1. rhombohedral LaGaO3 (space group R-3c): HSE06 calculated bandgap 5.50 eV [lab value: LaGaO3 (orthorhombic perovskite, Pnma): band gap = 4.4 eV]
2. MgLaInSiO₆ (space group I4̄, No. 82): DD-RSH-CAM calculated bandgap 4.08 eV
3. C₃H₂Cl₃N₃ (space group P2₁/c, No. 14): r²SCAN+rVV10 calculated bandgap 3.72 eV
4. MgHgPb₂As₄ (space group I4̄, No. 82), +0.5% (001) biaxial strain: HSE06 calculated bandgap 0.00 eV
5. LaPd₄Au₂ (space group I4/mmm, No. 139): r²SCAN calculated bandgap 0.00 eV
6. ordered Ga₀.₇₅Al₀.₂₅N (space group R3m, No. 160), uniaxial strain ∥ [112̄0]: +1.6%: PBEsol calculated bandgap 2.01 eV [lab value: Ga0.75Al0.25N (alloy, P63mc): band gap = 3.95 eV (film, 106 nm, 300 K, spectroscopic ellipsometry)]
7. Tl₂PbI₄ (space group C2/m, No. 12): HSE06 calculated bandgap 2.32 eV
8. Ca₄IrO₆ (space group R3̄c, No. 167): PBE0 calculated bandgap 2.13 eV
9. Zr2PtSi2 (space group Immm): HSE06 calculated bandgap 0.00 eV
10. CuHg₂GaSe₄ (space group I4̄, No. 82): HSE06 calculated bandgap 0.47 eV
11. Sn(SCN)F (space group Pnma): HSE06 calculated bandgap 3.56 eV
12. rocksalt lithium chloride (space group Fm3̄m, No. 225): r²SCAN calculated bandgap 7.29 eV [lab value: band gap = 9.4 eV (NaCl structure)]
13. AgCuCdGeSe4 (space group I-4): HSE06 calculated bandgap 0.82 eV
14. Tl4Tb3YS8 (space group R-3m): HSE06 (remark: 4f levels left out) calculated bandgap 2.09 eV
15. Au₅AlSn (space group C2/c, No. 15): r²SCAN calculated bandgap 0.00 eV
16. Rb2ZnCl2F2 (space group I4/mmm): HSE06 calculated bandgap 5.90 eV